α-Ga<sub>2</sub>O<sub>3</sub> (R-3c) by PET-OMAD-S (machine-learned potential) -> direction-averaged CLTE at room temperature 7.345 ppm/K, Grüneisen constant γ at room temperature 1.434, C<sub>p</sub>(300 K) 95.35 J/(mol K), S_298.15 85.00 J/(mol K) [expt.: linear thermal expansion coefficient 11 10⁻⁶/K (α (corundum), powder, along c); Ga2O3 (C2/m): heat capacity 91.84 J/(mol K) (298 K), standard entropy 84.78 J/(mol K) (298 K)]
chalcopyrite CuGaS2 (I-42d) by DFT (PBEsol) -> direction-averaged CLTE at room temperature 7.533 ppm/K, Grüneisen constant γ at room temperature 0.972, C<sub>p</sub>(300 K) 90.12 J/(mol K), S_298.15 117.56 J/(mol K) [expt.: linear thermal expansion coefficient 8.83 10⁻⁶/K (295 K, quoted from Yamamoto et al. 1979), heat capacity 89.2 J/(mol K) (single crystal)]
LT-TiPtGe by DFT (r2SCAN) -> direction-averaged CLTE at room temperature 6.889 ppm/K, Grüneisen constant γ at room temperature 1.593, C<sub>p</sub>(300 K) 69.90 J/(mol K), S_298.15 90.66 J/(mol K)
LiAsF<sub>6</sub> (R-3) by DFT (PBEsol) (remark: doubtful) -> direction-averaged CLTE at room temperature 60.12 ppm/K, α<sub>⊥c</sub>(300 K) 77.28 ppm/K, linear thermal expansion coefficient parallel to the c axis at room temperature 25.82 ppm/K, Grüneisen constant γ at room temperature 1.013, C<sub>p</sub>(300 K) 166.40 J/(mol K), S_298.15 183.44 J/(mol K) [expt.: heat capacity 162.5 J/(mol K) (298.15 K, adiabatic calorimetry), standard entropy 173.4 J/(mol K) (298.15 K, adiabatic calorimetry)]
B3 BeTe by DFT (r2SCAN) -> direction-averaged CLTE at room temperature 7.736 ppm/K, Grüneisen constant γ at room temperature 0.916, C<sub>p</sub>(300 K) 41.68 J/(mol K), S_298.15 52.54 J/(mol K) [expt.: linear thermal expansion coefficient 7.66 10⁻⁶/K (zinc blende, 300 K)]
CuBS2 (I-42d) by DFT (PBEsol) -> direction-averaged CLTE at room temperature 7.070 ppm/K, Grüneisen constant γ at room temperature 1.152, C<sub>p</sub>(300 K) 78.28 J/(mol K), S_298.15 81.16 J/(mol K)
MgGeN2 (R-3m) by DFT (LDA) -> direction-averaged CLTE at room temperature 8.360 ppm/K, Grüneisen constant γ at room temperature 1.678, C<sub>p</sub>(300 K) 72.92 J/(mol K), S_298.15 56.56 J/(mol K)
trigonal BaSi2 (P-3m1) by DFT (r2SCAN) -> direction-averaged CLTE at room temperature 10.42 ppm/K, Grüneisen constant γ at room temperature 1.127, C<sub>p</sub>(300 K) 69.48 J/(mol K), S_298.15 93.63 J/(mol K) [expt.: BaSi2 (Pnma): linear thermal expansion coefficient 8.2 10⁻⁶/K (293 to 923 K)]
YScP2 (P4/mmm) by DFT (LDA) -> direction-averaged CLTE at room temperature 9.235 ppm/K, Grüneisen constant γ at room temperature 1.482, C<sub>p</sub>(300 K) 90.48 J/(mol K), S_298.15 100.92 J/(mol K)
zircon-type YVO<sub>4</sub> by DFT (r2SCAN) -> direction-averaged CLTE at room temperature 3.818 ppm/K, Grüneisen constant γ at room temperature 0.691, C<sub>p</sub>(300 K) 110.76 J/(mol K), S_298.15 113.04 J/(mol K) [expt.: linear thermal expansion coefficient 7.3 10⁻⁶/K, heat capacity 104 J/(mol K) (single crystal, 300 K)]
NaCl-type SrS by DFT (r2SCAN) -> direction-averaged CLTE at room temperature 12.88 ppm/K, Grüneisen constant γ at room temperature 1.431, C<sub>p</sub>(300 K) 48.00 J/(mol K), S_298.15 67.40 J/(mol K) [expt.: linear thermal expansion coefficient 14 10⁻⁶/K (rock salt, 298 K), heat capacity 48.7 J/(mol K) (298 K), standard entropy 68.2 J/(mol K) (cubic, 298 K)]
CsCl-type FeSi, at 12 GPa by PET-OMAD-S (machine-learned potential) -> direction-averaged CLTE at room temperature 7.898 ppm/K, Grüneisen constant γ at room temperature 2.037, C<sub>p</sub>(300 K) 41.46 J/(mol K), S_298.15 35.68 J/(mol K) [expt.: FeSi (P213) at ambient pressure: linear thermal expansion coefficient 13 10⁻⁶/K (298 K), heat capacity 11.4 cal/(mol K) (298 K), standard entropy 11 cal/(mol K) (298 K)]
Ru<sub>2</sub>AlGa (P4/mmm) by PET-OMAD-S (machine-learned potential) -> direction-averaged CLTE at room temperature 9.444 ppm/K, Grüneisen constant γ at room temperature 2.046, C<sub>p</sub>(300 K) 93.00 J/(mol K), S_298.15 114.36 J/(mol K)
AlP (Cmc2<sub>1</sub>) by PET-OMAD-S (machine-learned potential) -> direction-averaged CLTE at room temperature 2.156 ppm/K, Grüneisen constant γ at room temperature 0.317, C<sub>p</sub>(300 K) 41.50 J/(mol K), S_298.15 44.00 J/(mol K) [expt.: AlP (F-43m): heat capacity 42 J/(mol K) (298 K); AlP (zinc blende, F-43m): linear thermal expansion coefficient 4.5 10⁻⁶/K, standard entropy 47 J/(mol K) (298 K)]
rocksalt CaTe (Fm-3m) by DFT (LDA) -> direction-averaged CLTE at room temperature 14.47 ppm/K, Grüneisen constant γ at room temperature 1.454, C<sub>p</sub>(300 K) 48.98 J/(mol K), S_298.15 78.80 J/(mol K) [expt.: standard entropy 80.8 J/(mol K) (298 K)]
B1 AlN by PET-OMAD-S (machine-learned potential) -> direction-averaged CLTE at room temperature 7.775 ppm/K, Grüneisen constant γ at room temperature 1.837, C<sub>p</sub>(300 K) 32.72 J/(mol K), S_298.15 20.80 J/(mol K) [expt.: AlN (P63mc): linear thermal expansion coefficient 4.4 10⁻⁶/K (ceramic, >99.8% purity), heat capacity 30.2 J/(mol K) (ceramic, 300 K), standard entropy 20.17 J/(mol K) (298.15 K)]
AlB3P4 (Cm) by PET-OMAD-S (machine-learned potential) -> direction-averaged CLTE at room temperature 1.911 ppm/K, Grüneisen constant γ at room temperature 0.355, C<sub>p</sub>(300 K) 136.40 J/(mol K), S_298.15 112.80 J/(mol K)
chalcopyrite MgSnAs2 (I-42d) by PET-OMAD-S (machine-learned potential) -> direction-averaged CLTE at room temperature 3.175 ppm/K, Grüneisen constant γ at room temperature 0.331, C<sub>p</sub>(300 K) 93.52 J/(mol K), S_298.15 143.72 J/(mol K)